Task: estimate the r²SCAN result for tetragonal Mn$_{3}$Ge.
Answer: largest local moment 3.72 Bohr magnetons, saturation magnetization 0.60 T, absolute spin polarisation at the Fermi level 65 % and energy of the lowest non-ferromagnetic order relative to the ferromagnetic state -139.9 meV per magnetic atom
As measured, Mn3Ge (I4/mmm) has an ordered moment of 1.7 μB (D0_22, for Mn, 298 K, composition Mn3.4Ge, site II, alternative solution) and a saturation magnetisation of 0.09 T (D0_22, 298 K).

Task: estimate the GGA-PBE result for rhombohedral MnBaCl$_{6}$ [R$\bar{3}$].
Answer: largest local moment 2.73 Bohr magnetons, saturation magnetization 0.00 T and energy of the lowest non-ferromagnetic order relative to the ferromagnetic state -0.9 meV per magnetic atom

Task: estimate the r²SCAN+U result for rhombohedral La2NiMnO6 [R-3].
Answer: largest local moment 2.73 Bohr magnetons, saturation magnetization 0.50 T and energy of the lowest non-ferromagnetic order relative to the ferromagnetic state 25 meV per magnetic atom
In the lab, La2NiMnO6 (P21/c) shows a net moment of 0.495 μB/atom (roughly, at 5 K, from the saturation magnetisation, on a polycrystal). In the lab, La2NiMnO6 (double perovskite) shows an ordered moment of 3 μB (ceramic, for Mn, neutron diffraction).

Task: estimate the r²SCAN+rVV10 result for orthorhombic Fe$_{2}$NiS$_{6}$ [Pnnm].
Answer: largest local moment 1.21 Bohr magnetons, saturation magnetization 0.00 T and energy of the lowest non-ferromagnetic order relative to the ferromagnetic state -27.9 meV per magnetic atom

Q: What does r²SCAN+rVV10 give for orthorhombic Fe$_{2}$BaS$_{4}$ [Imm2]?
A: The largest local moment is 3.10 Bohr magnetons, the saturation magnetization is 0.00 T and the energy of the lowest non-ferromagnetic order relative to the ferromagnetic state is -504 meV per magnetic atom.

Q: What does r²SCAN give for tetragonal MnNa$_{3}$S$_{4}$ [P$\bar{4}$2$_{1}$c]?
A: The largest local moment is 1.90 Bohr magnetons, the saturation magnetization is 0.00 T and the energy of the lowest non-ferromagnetic order relative to the ferromagnetic state is -21 meV per magnetic atom.

Task: estimate the GGA-PBE result for tetragonal FeZnRb$_{2}$O$_{4}$ [I$\bar{4}$].
Answer: largest local moment 2.69 Bohr magnetons, saturation magnetization 0.00 T and energy of the lowest non-ferromagnetic order relative to the ferromagnetic state -25 meV per magnetic atom

Task: estimate the r²SCAN result for tetragonal Ag$_{4}$Mg$_{2}$Gd [I4/mmm] (remark: the magnetic order is undecided).
Answer: largest local moment 7.17 Bohr magnetons, saturation magnetization 0.64 T, absolute spin polarisation at the Fermi level 11 % and energy of the lowest non-ferromagnetic order relative to the ferromagnetic state 1 meV per magnetic atom

Task: estimate the r²SCAN result for CrThN3 [P4mm].
Answer: largest local moment 0.79 Bohr magnetons, saturation magnetization 0.00 T and energy of the lowest non-ferromagnetic order relative to the ferromagnetic state -63 meV per magnetic atom

Task: estimate the r²SCAN result for Yb3O4Cl [P4/mmm] (remark: the magnetic order is undecided).
Answer: largest local moment 0.93 Bohr magnetons and saturation magnetization 0.28 T

Q: What does r²SCAN+U give for CoF4 [I41md] (remark: the magnetic order is undecided)?
A: The largest local moment is 0.75 Bohr magnetons, the saturation magnetization is 0.21 T and the energy of the lowest non-ferromagnetic order relative to the ferromagnetic state is 0.0 meV per magnetic atom.

Task: estimate the GGA-PBE result for defect chalcopyrite Ga$_{2}$MnSe$_{4}$.
Answer: largest local moment 4.13 Bohr magnetons, saturation magnetization 0.00 T and energy of the lowest non-ferromagnetic order relative to the ferromagnetic state -9 meV per magnetic atom
Experimentally, it has an ordered moment of 4.8 μB (for Mn, neutron powder diffraction at 4.2 and 3 K).

Q: What does GGA-PBE give for tetragonal Pt$_{4}$Cr$_{5}$Ge [P4/m]?
A: The largest local moment is 2.77 Bohr magnetons, the saturation magnetization is 0.00 T and the absolute spin polarisation at the Fermi level is 0.0 %.

Q: What does r²SCAN give for Zr2Pb2C [P-3m1] (remark: the magnetic order is undecided)?
A: The largest local moment is 0.04 Bohr magnetons, the saturation magnetization is 0.03 T and the absolute spin polarisation at the Fermi level is 39 %.

Task: estimate the GGA-PBE result for monoclinic Ti$_{2}$CrO$_{6}$ [C2/c].
Answer: largest local moment 1.66 Bohr magnetons and energy of the lowest non-ferromagnetic order relative to the ferromagnetic state 1.1 meV per magnetic atom

Task: estimate the GGA-PBE result for 4H-MnBaO$_{3}$.
Answer: largest local moment 2.27 Bohr magnetons, saturation magnetization 0.00 T and energy of the lowest non-ferromagnetic order relative to the ferromagnetic state -140 meV per magnetic atom
In experiments on MnBaO3 (P63cm), the ordered moment is 1.31 μB (for Mn, at 1.7 K, by neutron diffraction, on a powder).